Calculated properties

When Ti3GaB (space group Pm-3m) is calculated with PBEsol+DMFT, the electronic specific heat coefficient Cel/T is 9.070 mJ/(mol K²). We ran PBEsol+DMFT on NiAs-type TiSe (space group P63/mmc) and found that its electronic specific heat coefficient Cel/T is 5.022 mJ/(mol K²). When Ge₄NiPt (space group P2/m, no. 10) (m/n superlattice, m = 1, n = 1) is calculated with PBEsol+DMFT, the electronic specific heat coefficient Cel/T is 5.694 mJ/(mol K²). When Mg2RuIrZn2 (space group Pm) is calculated with PBEsol+DMFT, the electronic specific heat coefficient Cel/T is 17.670 mJ/(mol K²). We ran PBEsol+DMFT on GaHfRu₂ (space group Immm, no. 71) and found that its electronic specific heat coefficient Cel/T is 10.080 mJ/(mol K²). We ran PBEsol+DMFT on VFe2Si (space group Fm-3m) (at 7.5 GPa) and found that its electronic specific heat coefficient Cel/T is 20.612 mJ/(mol K²). We ran PBEsol+DMFT on NdRhSi₃ (space group I4mm, no. 107) and found that its electronic specific heat coefficient Cel/T is 3.715 mJ/(mol K²). When 3R-NbSe₂ is calculated with PBEsol+DMFT, the electronic specific heat coefficient Cel/T is 7.881 mJ/(mol K²). In the lab, NbSe2 (2H, P63/mmc) shows a Sommerfeld coefficient of 18.51 mJ/(mol K²). We ran PBEsol+DMFT on B₃CoHf (space group Cmcm, no. 63) and found that its electronic specific heat coefficient Cel/T is 2.345 mJ/(mol K²). We ran PBEsol+DMFT on rutile NbO₂ (space group P4₂/mnm, no. 136) (at 2.5 GPa) and found that its electronic specific heat coefficient Cel/T is 4.164 mJ/(mol K²). When the (101) surface of Ag₄ScTi (space group P4/mmm, no. 123) (12.8 Å thick) is calculated with PBEsol+DMFT, the electronic specific heat coefficient Cel/T is 35.034 mJ/(mol K²). We ran PBEsol+DMFT on L10 IrNb and found that its electronic specific heat coefficient Cel/T is 3.976 mJ/(mol K²). We ran PBEsol+DMFT on the (110) surface of CHf₂N₂Nb (space group I4mm, no. 107) (4.5 Å thick) and found that its electronic specific heat coefficient Cel/T is 4.872 mJ/(mol K²). When the (010) surface of Ta₂Ti₂Zn (space group Fmmm, no. 69) (4.3 Å thick) is calculated with PBEsol+DMFT, the electronic specific heat coefficient Cel/T is 17.685 mJ/(mol K²). When a 2D form of ordered Hf₀.₅Zr₀.₅VSe₄ (space group C2/m, no. 12) (2 monolayers) is calculated with PBEsol+DMFT, the electronic specific heat coefficient Cel/T is 28.914 mJ/(mol K²). We ran PBEsol+DMFT on LaNiO₃ (space group R-3c, no. 167) and found that its electronic specific heat coefficient Cel/T is 10.365 mJ/(mol K²). In experiments on it, the Sommerfeld coefficient is 11.7 mJ/(mol K²) (on a single crystal).